| formula | symmetry | theory | volume [Å³/atom] | experiment |
|---|---|---|---|---|
| NbC | P63/mmc | r²SCAN | 11.4 | NbC (Fm-3m): volume = 11.16 Å³/atom (diffraction) |
| Ba₂LaTaO₆ | R3̄ | r²SCAN | 16.2 | - |